Computed values

compound & symmetry & system & method & remark & mean atomic volume [Å³ per atom] & measured \\
\hline
SnIr2O6 & Cmmm & - & r2SCAN+rVV10 & - & 11.0 & - \\
vacancy-ordered double perovskite cesium hexabromotellurate & - & - & r2SCAN+SOC & - & 37.7 & volume 35.71 Å³/atom (diffraction) \\
tetragonal BaSeO4 (barium selenate) & I4_1/a & - & r2SCAN & - & 15.9 & BaSeO4 (Pnma): volume 15.63 Å³/atom (293 K, diffraction) \\
Ni3C & R-3c & -1% uniaxial strain along [11-20] & BEEF-vdW & - & 10.0 & - \\
monoclinic Bi2ZnSnO6 & P2_1/c & - & r2SCAN & - & 12.8 & - \\
tetragonal ordered Hf0.5Ti0.5GeSe4 & I-4 & - & r2SCAN & - & 22.2 & - \\
monoclinic Na2LaCeSe4 & P2/m & - & r2SCAN+rVV10 & - & 27.7 & - \\
Cs2Sr2PAs & P4mm & -0.75% biaxial strain in the (001) plane & r2SCAN & - & 40.0 & - \\
rhombohedral CsClF6 & R-3 & - & PBEsol+D3 & - & 16.6 & - \\
rhombohedral YZr15O12N13 & R3 & - & r2SCAN & - & 12.9 & - \\
rhombohedral MnWF6 & R-3 & - & r2SCAN+U & - & 14.3 & - \\
orthorhombic LiTlCl2 & Cmcm & -1.5% biaxial strain in the (010) plane & CHGNet 0.3.0 (machine-learned potential) & - & 26.6 & - \\
tetragonal TiMnRh2 & P4/mmm & - & r2SCAN & - & 14.3 & - \\
trigonal Ta3MoN2 & P3m1 & +1.5% biaxial strain in the (0001) plane & HSE06 & - & 13.2 & - \\
ZrMoAl & Amm2 & - & r2SCAN & - & 17.9 & - \\
orthorhombic Ba2Zn11Mn2As2Te6Se6 & P222_1 & - & r2SCAN+rVV10 & - & 25.4 & - \\
orthorhombic Gd3O4Cl & Cmcm & - & r2SCAN & - & 17.8 & - \\
rhombohedral ordered Sr0.5Ca0.5Br & R-3m & +1.5% uniaxial strain along [1-100] & PBEsol & - & 38.2 & - \\
tetragonal ordered LaAs0.8P0.2 & I4/mmm & - & PBEsol & - & 28.2 & - \\
rhombohedral CoIr2Pd & R-3m & - & r2SCAN & - & 13.7 & - \\
monoclinic Mg3Cd2HgTe6 & Cm & +1.5% uniaxial strain along [100] & HSE06 & - & 34.7 & - \\
monoclinic ordered Al0.25In0.75P & Cm & - & PBEsol & - & 24.0 & - \\
monoclinic AgIn6Sn3 & P2_1/m & - & r2SCAN & - & 26.4 & - \\
ZrRh3In2 & Cmmm & - & r2SCAN & - & 16.8 & - \\
hexagonal ordered Mg2PdGe0.5Si0.5 & P-6m2 & - & r2SCAN & - & 17.5 & - \\
monoclinic Sn4GeS6 & Cc & - & r2SCAN+rVV10 & - & 27.9 & - \\
tetragonal ZrNiCuSi2 & I-4m2 & - & BLYP & - & 14.8 & - \\
rhombohedral Hf4C2Se & R-3m & - & r2SCAN & - & 16.2 & - \\
tetragonal NiRh3Pt12 & P4/mmm & - & r2SCAN & - & 14.8 & - \\
InGa2 & I4/mmm & +3% biaxial strain in the (001) plane & HSE12s & doubtful: the k-mesh, or the interpolation on it, may be too coarse & 22.1 & - \\
CsCu3O4 & Cmmm & - & r2SCAN & - & 18.2 & - \\
Cr3Ge & Pm-3n & - & HSE06 & - & 11.5 & - \\